Calculated properties

Crystal; Space group; System; Theory; Remark; Calculated VBM–CBM gap [eV]; experiment
Na2LiCu3Ge6; #155; -; mTASK; -; 0.00; -
CsScSeTe; #160; -; r2SCAN+D3(BJ)-ATM+SOC; -; 0.90; -
Zn2Mo3O8; P63mc; -; HSE06; -; 2.92; band gap = 1.55 eV (single crystal, photoelectrochemical photocurrent spectrum)
MgY2ScN; #123; -; sX-LDA; -; 0.00; -
BaSnN2; #122; -; r²SCAN; -; 1.92; -
Te2S6; #14; -; HSE06; -; 2.21; -
MoCoP2; #62; -; r²SCAN; -; 0.00; -
Zr2Ir3Cd2; #166; -2.4% uniaxial strain along [1-100]; HSEsol; -; 0.00; -
copper selenite (CuSeO3); #2; -; HSE03; not the ground state; 2.69; CuSeO3 (phase not stated): band gap = 3.9 eV
Ba2SbBr; P4/mmm; -; AM05; -; 0.00; -
Y2ScGaN4; #65; on the lattice of Y2ScInN4; r²SCAN; -; 0.99; -
boron nitride (BN); #194; -; HSE06; -; 5.16; band gap = 6.4 eV (hexagonal, approximate)
Ca2HfTiO6; I4/m; at 6 GPa; GW (G0W0 from r2SCAN); -; 4.99; -
CdInPS; Pmn21; -; HSE06; -; 1.57; -
ScAl2N3; #44; -; MS2; -; 2.73; -
Hf4Zr3SbO16; P1; -; r²SCAN; -; 1.73; -